| formula | space group | system | theory | remark | result | observed |
|---|---|---|---|---|---|---|
| In4Te3 | Pnnm | - | r²SCANh | - | calculated least direct gap 0.80 eV | band gap = 0.48 eV |
| Ta₄Al₂C₃(0001) surface | P-3m1 | slab: large | the study of adsorption in BEEF-vdW (on RPBE's structures) | - | spread of the adsorption energy of H over BEEF-vdW's ensemble 0.16 eV; spread of the adsorption energy of N over BEEF-vdW's ensemble 0.41 eV; spread of the adsorption energy of H less that of N over BEEF-vdW's ensemble 0.29 eV | - |
| ZrPt₆Zn | P4/mmm | - | r2SCAN meta-GGA | - | mean Bader basin volume (Zr) 11.2 Å³; mean Bader basin volume (Pt) 17.1 Å³; mean Bader basin volume (Zn) 10.1 Å³ | - |
| 1H-CaAlSi | P-6m2 | (0001) surface, ending in Ca over AlSi and, on the other side, ending in AlSi over Ca | r2SCAN meta-GGA | - | mean surface energy 0.99 J/m²; mean tensile surface stress averaged over directions 1.1 N/m | - |
| GeNb₂Te₄ | P2₁/c | - | r²SCAN+rVV10 shifted to the HSE06 gap | - | refractive index at long wavelengths 4.32; electronic permittivity 18.7; refractive index at 589 nm 4.40; birefringence at long wavelengths 1.178; birefringence at 589 nm 1.070; onset of direct absorption at 1 per μm 0.50 eV | - |
| NaMg4V3O12 | I-42d | - | r2SCAN meta-GGA | signs depend on the cell's orientation | second-harmonic coefficient (d14) -1.08 pm/V | - |
| LiPt₂Ag₂ | P6₃/mmc | - | r2SCAN meta-GGA | - | volume 15.3 Å³/atom | - |
| Ti₂TaAl₅ | I4/mmm | - | r2SCAN meta-GGA | - | volume 15.8 Å³/atom | - |
| Cu₂GeTe₄ | I-42m | - | r²SCAN+rVV10 | - | mean Bader basin volume (Cu) 16.1 Å³; mean Bader basin volume (Ge) 20.6 Å³; mean Bader basin volume (Te) 34.6 Å³ | - |
| KIn2Br3 | I4/mmm | - | r²SCAN+rVV10 | - | energy above hull 50 meV/atom; cohesive energy 2.88 eV/atom; density 4.01 g/cm³ | - |
| GdNbO₄ | P2/c | - | HSE06 hybrid DFT | - | largest spin moment on one atom 6.944 μB | - |
| Mg₃NiO₄ | Pm-3m | Mg 2p3/2 core level | r²SCAN+U | - | binding energy from the valence band top 49.14 eV | - |